## manganese vanadium tungsten oxide (Mn<sub>2</sub>VWO<sub>6</sub>) [P1]
r²SCAN+U results
remark: the magnetic order is undecided
largest site-resolved magnetic moment: 4.12 μ_B
magnetization: 0.00 T

## barium yttrium cobalt oxide (BaYCo<sub>2</sub>O<sub>5</sub>) [P4/nmm]
hybrid DFT (HSE06) results
largest site-resolved magnetic moment: 2.83 μ_B
magnetization: 0.10 T
energy change from FM to the most stable non-FM ordering: -143 meV per magnetic atom

## copper gallium oxide (CuGa<sub>2</sub>O<sub>4</sub>) [I4<sub>1</sub>/amd]
r²SCAN+rVV10 results
largest site-resolved magnetic moment: 0.69 μ_B
magnetization: 0.00 T
energy change from FM to the most stable non-FM ordering: -4 meV per magnetic atom

## Li8SnSi [R3m]
DFT (r2SCAN) results
largest site-resolved magnetic moment: 0.03 μ_B
magnetization: 0.03 T
magnitude of the spin polarisation P at the Fermi energy: 36 %

## NaMnFeF7 [Cc]
r²SCAN+U results
remark: the magnetic order is undecided
largest site-resolved magnetic moment: 4.06 μ_B
magnetization: 0.08 T
energy change from FM to the most stable non-FM ordering: -50 meV per magnetic atom

## manganese fluoride (MnF<sub>2</sub>) [Fm-3m]
HSE06+D3 results
largest site-resolved magnetic moment: 4.40 μ_B
magnetization: 0.00 T
energy change from FM to the most stable non-FM ordering: -10 meV per magnetic atom
observed: MnF2 (rutile, P42/mnm): ordered moment = 5 μB (for Mn)

## Cl<sub>2</sub>Co<sub>2</sub>O<sub>5</sub>Sr<sub>3</sub> [Ccce]
r²SCAN+U+rVV10 results
largest site-resolved magnetic moment: 2.79 μ_B
magnetization: 0.00 T

## chromium tantalum nitride (CrTaN<sub>2</sub>) [P6<sub>3</sub>/mmc]
DFT (r2SCAN) results
largest site-resolved magnetic moment: 2.43 μ_B
magnetization: 0.00 T
magnitude of the spin polarisation P at the Fermi energy: 0.0 %
energy change from FM to the most stable non-FM ordering: -32.7 meV per magnetic atom

## lepidocrocite-type HO<sub>2</sub>V [Cmc2<sub>1</sub>]
r²SCAN+D4 results
largest site-resolved magnetic moment: 1.46 μ_B
magnetization: 0.00 T
energy change from FM to the most stable non-FM ordering: -15 meV per magnetic atom

## BrCaN [C2/m]
r²SCAN+rVV10 results
largest site-resolved magnetic moment: 0.27 μ_B
magnetization: 0.00 T
energy change from FM to the most stable non-FM ordering: -87 meV per magnetic atom

## barium scandium uranium oxide (Ba<sub>2</sub>ScUO<sub>6</sub>) [Fm-3m]
r²SCAN+U results
remark: the magnetic order is undecided
largest site-resolved magnetic moment: 0.89 μ_B
magnetization: 0.08 T
energy change from FM to the most stable non-FM ordering: 0.0 meV per magnetic atom

## Fe<sub>2</sub>NiPd<sub>2</sub>Pt<sub>3</sub> intermetallic [Pmmm]
DFT (r2SCAN) results
largest site-resolved magnetic moment: 3.51 μ_B
magnetization: 1.00 T
magnitude of the spin polarisation P at the Fermi energy: 50 %
energy change from FM to the most stable non-FM ordering: 41 meV per magnetic atom

## thorium vanadium germanide (ThVGe) [P4/nmm]
DFT (r2SCAN) results
largest site-resolved magnetic moment: 1.64 μ_B
magnetization: 0.00 T
magnitude of the spin polarisation P at the Fermi energy: 0.0 %
energy change from FM to the most stable non-FM ordering: -78 meV per magnetic atom

## Ca<sub>2</sub>MgFeSn<sub>2</sub> intermetallic [P4/nmm]
DFT (r2SCAN) results
largest site-resolved magnetic moment: 3.02 μ_B
magnetization: 0.00 T
magnitude of the spin polarisation P at the Fermi energy: 0.0 %
energy change from FM to the most stable non-FM ordering: -231 meV per magnetic atom

## chromium thorium oxide (CrThO<sub>3</sub>) [Pnma]
r²SCAN+U results
largest site-resolved magnetic moment: 2.96 μ_B
magnetization: 0.00 T
energy change from FM to the most stable non-FM ordering: -21 meV per magnetic atom

## strontium magnesium phosphide (Sr<sub>3</sub>MgP) [Pm-3m]
DFT (r2SCAN) results
largest site-resolved magnetic moment: 0.44 μ_B
magnetization: 0.00 T
energy change from FM to the most stable non-FM ordering: -132.8 meV per magnetic atom

## actinium manganese technetium oxide (Ac<sub>2</sub>MnTcO<sub>6</sub>) [Pmna]
DFT (r2SCAN) results
largest site-resolved magnetic moment: 3.79 μ_B
magnetization: 0.18 T
magnitude of the spin polarisation P at the Fermi energy: 100 %
energy change from FM to the most stable non-FM ordering: -39 meV per magnetic atom

## MnAs [P3m1]
DFT (r2SCAN) results
largest site-resolved magnetic moment: 3.98 μ_B
magnetization: 0.00 T
magnitude of the spin polarisation P at the Fermi energy: 0.0 %
energy change from FM to the most stable non-FM ordering: -11.8 meV per magnetic atom
observed: MnAs (P63/mmc): ordered moment = 3.3 μB (for Mn, 4 K, neutron diffraction), saturation magnetisation = 1.09 T (low temperature, T to 0 K)

## chromium arsenide (CrAs) [P6<sub>3</sub>/mmc]
DFT (r2SCAN) results
largest site-resolved magnetic moment: 2.84 μ_B
magnetization: 0.00 T
magnitude of the spin polarisation P at the Fermi energy: 0.0 %
energy change from FM to the most stable non-FM ordering: -26 meV per magnetic atom
observed: CrAs (MnP type, Pnma): ordered moment = 1.67 μB (for Cr, double-helix order); CrAs (zincblende, F-43m): saturation magnetisation = 0.704 T

## yttrium scandium carbide (YScC) [R3m]
DFT (r2SCAN) results
largest site-resolved magnetic moment: 0.03 μ_B
magnetization: 0.04 T
magnitude of the spin polarisation P at the Fermi energy: 3 %
energy change from FM to the most stable non-FM ordering: 36 meV per magnetic atom

## strontium bismuth iron oxide (Sr<sub>3</sub>Bi<sub>2</sub>Fe<sub>2</sub>O<sub>9</sub>) [Imm2]
DFT (r2SCAN) results
largest site-resolved magnetic moment: 3.50 μ_B
magnetization: 0.00 T
magnitude of the spin polarisation P at the Fermi energy: 0.0 %
energy change from FM to the most stable non-FM ordering: -232 meV per magnetic atom

## copper nickel cobalt oxide (CuNiCo<sub>3</sub>O<sub>8</sub>) [Cm]
r²SCAN+U results
largest site-resolved magnetic moment: 1.07 μ_B
magnetization: 0.00 T
energy change from FM to the most stable non-FM ordering: -14 meV per magnetic atom

## ZrFe6Sn6 [P6/mmm]
r²SCAN+rVV10 results
largest site-resolved magnetic moment: 2.69 μ_B
magnetization: 0.00 T
magnitude of the spin polarisation P at the Fermi energy: 0.0 %
energy change from FM to the most stable non-FM ordering: -9 meV per magnetic atom

## U<sub>3</sub>IrPt<sub>2</sub>Sn<sub>3</sub> intermetallic [P-62m]
DFT-PBE results
largest site-resolved magnetic moment: 2.25 μ_B
magnetization: 0.47 T
magnitude of the spin polarisation P at the Fermi energy: 87 %
energy change from FM to the most stable non-FM ordering: 38 meV per magnetic atom

## lithium nickel nitride (Li<sub>6</sub>Ni<sub>2</sub>N<sub>3</sub>) [Amm2]
DFT (r2SCAN) results
remark: the magnetic order is undecided
largest site-resolved magnetic moment: 0.32 μ_B
magnetization: 0.00 T
magnitude of the spin polarisation P at the Fermi energy: 0.0 %
energy change from FM to the most stable non-FM ordering: -2 meV per magnetic atom

## huntite-type Al<sub>3</sub>B<sub>4</sub>GdO<sub>12</sub>
DFT (r2SCAN) results
remark: the magnetic order is undecided
largest site-resolved magnetic moment: 6.88 μ_B
magnetization: 0.45 T
energy change from FM to the most stable non-FM ordering: 0.0 meV per magnetic atom

## titanium germanide (Ti<sub>8</sub>Ge) [P-62m]
DFT (r2SCAN) results
largest site-resolved magnetic moment: 0.15 μ_B
magnetization: 0.02 T
magnitude of the spin polarisation P at the Fermi energy: 15 %
energy change from FM to the most stable non-FM ordering: 0.0 meV per magnetic atom

## CrO<sub>6</sub>Sr<sub>2</sub>W double perovskite [I4/m]
r²SCAN+U results
largest site-resolved magnetic moment: 2.33 μ_B
magnetization: 0.00 T
energy change from FM to the most stable non-FM ordering: -55 meV per magnetic atom

## Mn2Ge [I4/mmm]
DFT (r2SCAN) results
largest site-resolved magnetic moment: 3.78 μ_B
magnetization: 0.72 T
magnitude of the spin polarisation P at the Fermi energy: 5 %
energy change from FM to the most stable non-FM ordering: -43.3 meV per magnetic atom

## Co<sub>4</sub>NiRh intermetallic [Amm2]
DFT (r2SCAN) results
largest site-resolved magnetic moment: 2.00 μ_B
magnetization: 1.52 T
magnitude of the spin polarisation P at the Fermi energy: 70 %
energy change from FM to the most stable non-FM ordering: 139 meV per magnetic atom

## europium copper beryllium silicide (EuCuBeSi<sub>2</sub>) [I-4m2]
DFT-PBE results
largest site-resolved magnetic moment: 6.60 μ_B
magnetization: 0.99 T
magnitude of the spin polarisation P at the Fermi energy: 62 %
energy change from FM to the most stable non-FM ordering: 2 meV per magnetic atom

## ruthenium rhenium chloride (RuReCl<sub>6</sub>) [P-31m]
r²SCAN+rVV10 results
largest site-resolved magnetic moment: 1.58 μ_B
magnetization: 0.00 T
energy change from FM to the most stable non-FM ordering: -112 meV per magnetic atom